{"formula": "AgInGa4Te8", "sg": "C2", "xc": "r2SCAN+rVV10", "me* [m0]": 0.18}
{"formula": "rhombohedral TcSr3Na3O8", "sg": "R-3m", "xc": "r2SCAN meta-GGA", "atomic volume [A^3/atom]": 15.5}
{"formula": "Ca2MgO3", "sg": "P-3m1", "case": "electrons", "xc": "HSE06 + SOC", "600 K Seebeck coefficient when doped to 1e+18 carriers per cubic centimeter [μV/K]": -642, "600 K Seebeck coefficient when doped to 1e+19 carriers per cubic centimeter [μV/K]": -445, "600 K Seebeck coefficient when doped to 1e+20 carriers per cubic centimeter [μV/K]": -251, "600 K Seebeck coefficient when doped to 1e+21 carriers per cubic centimeter [μV/K]": -94}
{"formula": "chalcanthite (CuSO4·5H2O)", "xc": "r2SCAN+rVV10", "11 component of the elastic stiffness tensor in Voigt notation [GPa]": 78.5, "12 component of the elastic stiffness tensor in Voigt notation [GPa]": 40.4, "13 component of the elastic stiffness tensor in Voigt notation [GPa]": 29.8, "22 component of the elastic stiffness tensor in Voigt notation [GPa]": 73.6, "23 component of the elastic stiffness tensor in Voigt notation [GPa]": 25.7, "33 component of the elastic stiffness tensor in Voigt notation [GPa]": 41.0}
{"formula": "junction between In0.125Al0.75Ga0.125N and Al0.125Ga0.875N, coherently strained to (0001)-oriented GaN", "xc": "HSE06 + SOC", "conduction band offset Ec(Al0.125Ga0.875N) − Ec(In0.125Al0.75Ga0.125N) [eV]": -0.337, "computed band gap Eg of In0.125Al0.75Ga0.125N [eV]": 4.084, "computed band gap Eg of Al0.125Ga0.875N [eV]": 3.466}
{"formula": "tetragonal In2AsP", "sg": "P-4m2", "xc": "Boltzmann equation in the hybrid HSE06", "relative weight of the Wigner coherence term in κ_lat at 300 K (BTE with the HSE06 hybrid functional) [%]": 0.07, "κph anisotropy ratio (max/min, 300 K, HSE06-BTE)": 1.07, "lattice thermal conductivity along the least conductive direction at 300 K (BTE, HSE06) [W m⁻¹ K⁻¹]": 45.87, "mean ratio of phonon linewidth to phonon frequency at 300 K from the Boltzmann equation with HSE06 force constants [%]": 0.85, "direction-averaged lattice thermal conductivity κ_lat at 300 K from the HSE06 phonon BTE [W m⁻¹ K⁻¹]": 47.99, "HSE06 mean lattice thermal conductivity κ_lat at 300 K including boundary scattering in 20 nm grains [W m⁻¹ K⁻¹]": 3.36}
{"formula": "Ag6Se2F", "sg": "C2/m", "xc": "r2SCAN meta-GGA", "N_4d(EF) of Ag in states/(eV·Ag atom)": 0.034, "N_4p(EF) of Se in states/(eV·Se atom)": 0.31, "N_2p(EF) of F in states/(eV·F atom)": 0.024}
{"formula": "bcc Li", "experiment": "shear modulus 4.22 GPa, Young's modulus 11.5 GPa (bcc), Poisson's ratio 0.36 (bcc), C11 13.5 GPa (bcc, 298 K), C12 11.28 GPa (single crystal, 300 K)", "xc": "BLYP", "polycrystalline shear modulus G [GPa]": 4.33, "E (polycrystalline average) [GPa]": 11.8, "isotropic Poisson's ratio": 0.358, "C11 [GPa]": 14.8, "C12 [GPa]": 13.3, "C13 [GPa]": 13.3}
{"formula": "monoclinic PbO2Br2", "sg": "C2/m", "xc": "r2SCAN+rVV10", "total magnetic moment per atom [Bohr magnetons per atom]": 0.00}
{"formula": "crystalline Nb3Al gate electrode on a-HfO2, with 4.5 interfacial O atoms per nm²", "xc": "r2SCAN meta-GGA", "remark": "a learned potential made the glass", "work function of the separated electrode [eV]": 4.676, "unrelaxed interfacial separation energy per unit area [J/m2]": 2.918}
{"formula": "orthorhombic MgCuRbS2", "sg": "Cmme", "xc": "HSE06 hybrid DFT", "computed E_gap [eV]": 3.55}
{"formula": "tetragonal Ir3TiLa2Si4", "sg": "P-4m2", "xc": "r2SCAN meta-GGA", "La 5d orbital occupancy per atom": 2.2, "La 5d-band center vs. EF (occupied states) [eV]": -2.83, "La 4f orbital occupancy per atom": 0.2, "La 4f-band center vs. EF (occupied states) [eV]": -1.83, "Ti 3d orbital occupancy per atom": 2.9, "Ti 3d-band center vs. EF (occupied states) [eV]": -1.67}
{"formula": "GaAs", "case": "W_i defect", "xc": "DD-RSH-CAM", "(+2/+1) level relative to the valence band maximum [eV]": 0.54, "(+2/+1) level's depth below the conduction band minimum [eV]": 0.98, "(+1/0) level relative to the valence band maximum [eV]": 1.01, "(+1/0) level's depth below the conduction band minimum [eV]": 0.51}
{"formula": "FeAl6", "sg": "Cmcm", "xc": "r2SCAN meta-GGA", "minimum over directions of the r2SCAN phonon-limited resistivity ρ at 300 K [μΩ-cm]": 26.02}
{"formula": "monoclinic Bi2Mg", "sg": "C2/m", "xc": "r2SCAN+rVV10", "spectral reflectance R(λ) at 450 nm [%]": 57, "spectral reflectance R(λ) at 550 nm [%]": 60, "spectral reflectance R(λ) at 633 nm [%]": 61, "spectral reflectance R(λ) at 650 nm [%]": 61}
{"formula": "α-BBO (BaB2O4)", "xc": "r2SCAN meta-GGA", "highest LO frequency of the IR-active modes [cm^-1]": 1509}
{"formula": "orthorhombic Mg5SrGe3", "sg": "Cmcm", "xc": "r2SCAN meta-GGA", "L* (CIELAB colour)": 79, "redness (a*)": -2, "CIELAB b* (+ yellow, − blue)": 0.00, "C* (CIELAB color)": 2}
{"formula": "cubic antiperovskite PbSr3O", "case": "-1% biaxial strain in the (110) plane", "xc": "AM05", "wavenumber of the lowest-lying optical phonon at the Brillouin zone centre (negative if imaginary) [cm^-1]": 70.05}
{"formula": "monoclinic TlGeCl2F", "sg": "P2_1/m", "xc": "r2SCAN+rVV10", "hole mass 7° off [101] [m0]": 1.8, "hole effective mass along b [m0]": 4.0, "hole mass 17° off [10−1] [m0]": 4.4}
{"formula": "monoclinic ScNaRbCl5", "sg": "C2/c", "xc": "r2SCAN+rVV10 shifted to the HSE06 gap", "energy at which direct absorption first reaches 1 per micrometre [eV]": 5.36, "computed absorption threshold measured from the band-gap energy [eV]": 0.15, "energy at which direct absorption first reaches 10 per micrometre [eV]": 5.59, "direct absorption coefficient at 589 nm [per μm]": 0.00, "maximum theoretical PV efficiency for a 0.5-micrometer-thick absorber (direct absorption only) [%]": 0.0}
{"formula": "monoclinic Ti3Br7Cl", "sg": "Cm", "xc": "r2SCAN+U+rVV10", "formation energy per atom [eV atom⁻¹]": -1.49}
{"formula": "orthorhombic Si2Ge3C", "sg": "Imm2", "xc": "GFN1-xTB (tight binding)", "wavenumber of the lowest-lying optical phonon at the Brillouin zone centre (negative if imaginary) [cm^-1]": 72.91}
{"formula": "monoclinic Al3Ga3Ni10", "sg": "Pm", "xc": "r2SCAN meta-GGA", "⟨V_Bader⟩(Ni) [Å^3]": 13.1, "⟨V_Bader⟩(Ga) [Å^3]": 11.8, "⟨V_Bader⟩(Al) [Å^3]": 5.4}
{"formula": "monoclinic SnLi2Se3", "sg": "Cc", "experiment": "SnLi2Se3 (monoclinic): density 4.078 g/cm³ (single crystal, calculated from X-ray cell)", "xc": "r2SCAN+rVV10", "E_hull [meV per atom]": 0.0, "energy of cohesion [eV atom⁻¹]": 3.42, "crystal density [g/cm^3]": 4.05, "ΔEf with SOC [eV atom⁻¹]": -0.947}